tetragonal Mn3FeCo4 (No. 123) / DFT-r2SCAN / calculated density: 8.25 g/cm³ / E_compound − E_competing phases: 48 meV/atom / atomization energy per atom: 4.31 eV atom⁻¹ / density of states at the Fermi energy: 0.64 per eV per atom
CoPO4 (C2221) / r²SCAN+U / electric field gradient Vzz at Co: -18.3 ×10²¹ V/m² / asymmetry parameter of the electric field gradient at Co: 0.34 / magnitude of e²qQ/h at the Co site: 186 MHz / highest Co NQR frequency: 39.4 MHz / electric field gradient Vzz at P: 0.52 ×10²¹ V/m² / asymmetry parameter of the electric field gradient at P: 0.49
MgO(001) (rock salt type) with a Sb(0001) overlayer / r²SCAN+rVV10 with HSE06 band edges / electron injection barrier: 4.48 eV
trigonal CmCuZnP2 (No. 156) / DFT-r2SCAN / magnetic moment per Cm site: 6.69 Bohr magnetons
AlTeS (P21/c) / DFT-r2SCAN (remark: doubtful) / electronic density of states near the Fermi level (within about 0.4 eV): 0.179 states/eV per atom
tetragonal NbRhCo2 (No. 123) / SevenNet-l3i5 (machine-learned potential) / bulk modulus B0: 207 GPa
CuGa3Sb2Te2 (P-4m2) / DFT-PBEsol / volume per atom: 27.7 Å³/atom
rhombohedral Ba3Ho4O9 (No. 155) / DFT-r2SCAN / C11: 199 GPa / C12: 88.2 GPa / C13: 60.0 GPa / C33: 221 GPa / C44: 42.5 GPa / C14: -5.1 GPa
hexagonal Sc3RhAl3Sn2 (No. 189) / DFT-r2SCAN / ε2^inter(0.5 eV): 14 / ε2^inter(0.75 eV): 14 / ε2^inter(1 eV): 22 / ε2^inter(1.25 eV): 19 / ε2^inter(1.5 eV): 21 / ε2^inter(2 eV): 17
Mg(0001) on ThO2(111) (fluorite structure) / r²SCAN+rVV10 (remark: this method failed a lab check: a work of adhesion's change between two substrates) / W_sep: 0.63 J m⁻² / adhesion work (no more than twice the surface energy of the metal): 0.63 J m⁻² / equilibrium wetting angle θeq: 93 °
cubic WMn2Si (No. 225) / DFT-PBEsol / bulk modulus B0: 299 GPa
Li3MnV(P2O7)2 (P1) / r²SCAN+U / calculated direct gap Eg^dir: 1.73 eV
cubic Ar(100) on tetragonal CuInS2(101) / r²SCAN+rVV10 with HSE06 band edges / valence band step from CuInS2 to Ar: -5.27 eV / conduction band step from CuInS2 to Ar: 3.95 eV
trigonal RaZnPH (No. 156) / DFT-r2SCAN / conduction-band effective mass: 0.22 m₀
cubic ordered In0.25Ga0.75Sb (No. 215) / HSE06 with spin-orbit coupling where it matters, averaged at 300 K, over all directions / avg. mh* at the HSE06 level: 0.31 m₀
AgO (P42/mmc) / DFT-r2SCAN / volume per atom: 14.5 Å³/atom; vs experimental value: AgO (C2/c): volume 13.31 Å³/atom (diffraction)
monoclinic CaLaY4 (No. 12) / DFT-r2SCAN / electric field gradient Vzz at Ca: 0.16 ×10²¹ V/m² / asymmetry parameter of the electric field gradient at Ca: 0.93 / magnitude of e²qQ/h at the Ca site: 0.159 MHz / highest Ca NQR frequency: 0.031 MHz / electric field gradient Vzz at La: -1.78 ×10²¹ V/m² / asymmetry parameter of the electric field gradient at La: 0.61
monoclinic La3BiO3 (No. 12) / r²SCAN + spin-orbit coupling (remark: The undoped crystal's own electrons and holes change the coefficient by 10 μV/K or more up to 10¹⁸ per cm³ at 600 K and up to 10¹⁹ at 900 K, and the second set's often at heavier doping and lower temperature too. Those values hang on the gap, and on giving electrons and holes the same relaxation time. r2SCAN usually makes a gap too narrow. HSE06 gives these bands a gap of 0.89 eV) / Seebeck coefficient S of the undoped material at 600 K: 477 μV K⁻¹ / Seebeck coefficient S of the undoped material at 900 K: 372 μV K⁻¹
orthorhombic Mn2FeCoP2 (No. 26) / r²SCAN+DMFT at 600 K with a fixed double counting, paramagnetic / DMFT bandgap Eg in the PM phase: 0.0 eV / max. local √⟨m_z²⟩ (DMFT): 3.10 Bohr magnetons / DMFT local moment m_loc on long timescales: 2.74 Bohr magnetons
trigonal Zn3N2 (No. 164) / DFT-PBEsol / lowest zone-center optical phonon frequency (negative if imaginary): -120.7 cm^-1
Ca2Mg(BO3)2 (C2/m) / DFT-r2SCAN / magnitude of e²qQ/h at the Mg site: 4.22 MHz / highest Mg NQR frequency: 1.19 MHz / electric field gradient Vzz at B: 2.74 ×10²¹ V/m² / asymmetry parameter of the electric field gradient at B: 0.09 / magnitude of e²qQ/h at the B site: 2.69 MHz / highest B NQR frequency: 1.34 MHz
orthorhombic ordered ZrSe1.5S0.5 (No. 31) / r²SCAN+rVV10 / electric field gradient Vzz at S: 0.094 ×10²¹ V/m² / asymmetry parameter of the electric field gradient at S: 0.15 / magnitude of e²qQ/h at the S site: 0.158 MHz / highest S NQR frequency: 0.080 MHz
Cs2Li2SiS4 (P-1) / r²SCAN+rVV10 shifted to the HSE06 gap / direct-transition absorption onset at α = 1 × 10⁴ cm⁻¹: 4.67 eV / calculated absorption onset energy minus bandgap: 0.37 eV / direct-transition absorption onset at α = 10 × 10⁴ cm⁻¹: 4.99 eV / α_dir(589 nm): 0.00 per μm / η_max of an ideal 0.5 μm thick solar cell (direct transitions only): 0.0 %
monoclinic TiVW4 (No. 12) / DFT-r2SCAN / magnetic polarization J: 0.077 T / DOS spin polarization at EF: -21 %
amorphous Al70Sr30 oxide / r²SCAN+rVV10 (remark: a learned potential made the glass) / mass density (ρ): 3.541 g/cm³ / elastic modulus (E): 100.417 GPa / avg. CN of cations: 5.051 / average bond length d_avg: 2.115 Å / ΔEf: -3.261 eV atom⁻¹
C18H22N2O4 (P-1) / r²SCAN+rVV10 / average QTAIM atomic volume of C: 8.7 Å^3 / average QTAIM atomic volume of H: 6.0 Å^3 / average QTAIM atomic volume of O: 17.5 Å^3 / average QTAIM atomic volume of N: 13.9 Å^3
tetragonal Mg14ZnNiO16 (No. 123), at T = 600 K / r²SCAN+U / cutoff frequency for 50% of the phonon heat transport in 100 nm grains: 157 cm^-1 / cutoff frequency for 90% of the phonon heat transport in 100 nm grains: 440 cm^-1
ZrNb(PO4)3 (R3c) / DFT-r2SCAN (remark: signs depend on the cell's orientation) / clamped-ion electro-optic coefficient r33: 1.07 pm/V / clamped-ion electro-optic coefficient r22: -0.53 pm/V / clamped-ion electro-optic coefficient r13: -0.32 pm/V / clamped-ion electro-optic coefficient r51: -0.33 pm/V
Li2HgPbTe4 (I-42m) / DFT-HSE06 / volume per atom: 33.5 Å³/atom
CdAs2 (I4122) / DFT-r2SCAN / calculated density: 5.71 g/cm³ / E_compound − E_competing phases: -31 meV/atom / atomization energy per atom: 2.42 eV atom⁻¹; vs experimental value: density 5.8 g/cm³ (directly measured)
olivine-type Ca2SiSe4, phosphorus-for-silicon substitution, in the growth limit that most favours this defect / r²SCAN+rVV10 with HSE06 band edges / formation energy for EF in the middle of the band gap: 1.28 eV
hexagonal AuCuFe2O4 (No. 187), under biaxial strain of +1.2% in the (0001) plane / DFT-r2SCAN / unit-cell parameter a: 3.068 Å / lattice parameter c: 11.85 Å / calculated density: 7.502 g/cm³ / avg. NN distance rNN: 1.963 Å / distance from gold to the closest atom in its first coordination shell: 2.052 Å / largest Au–ligand distance in the first coordination shell: 2.052 Å